1. amorphous Al2O3-SrO (46.2 mol% SrO, balance Al2O3): r2SCAN+rVV10 (remark: a learned potential made the glass) mass density ρm 3.54 g/cm3
2. In3AsSb2 (#164), ε_[0001] = +1.6%, uniaxial: r2SCAN mean transverse strain ε_trans -0.515 %
3. ordered Cd0.5Zn0.5Te (#160), shear strain of +4.5% between the [1-100] and [0001] directions: PBEsol total energy per atom referenced to zero strain 3.031 meV atom⁻¹, σ_shear 0.686 GPa
4. ZrZn2 on SiGe(110): r2SCAN with HSE06 band edges (remark: this method failed its lab check) n-type Schottky barrier 0.55 eV, p-type Schottky barrier 0.48 eV
5. NbZn2Ge (#123): PBEsol bulk modulus 136 GPa
6. Ba2BiInS5 (#36): optB86b-vdW lattice constant a 4.175 Å, lattice constant b 18.276 Å, unit cell dimension c 12.756 Å; vs measured: a = 4.253, b = 18.252, c = 12.685 Å (293 K, diffraction, on the paper's own axes)
7. MnSc2S4 (Fd-3m): r2SCAN n-type DOS effective mass 0.79 m_0, effective conduction band density of states (300 K) 1.8e+19 cm⁻³, E(next same-spin CB) − E(lowest CB) 0.07 eV, hole mass 1.0 m_0, DOS effective mass m*_DOS (holes) 1.7 m_0, VB effective density of states at 300 K 5.5e+19 cm⁻³
8. Cd3Te2S (#156), conduction-band electrons: HSE06 + spin-orbit coupling 300 K Seebeck coefficient when doped to 1e+18 carriers per cubic centimeter -233 uV/K, 300 K Seebeck coefficient when doped to 1e+19 carriers per cubic centimeter -84 uV/K, 300 K Seebeck coefficient when doped to 1e+20 carriers per cubic centimeter -25 uV/K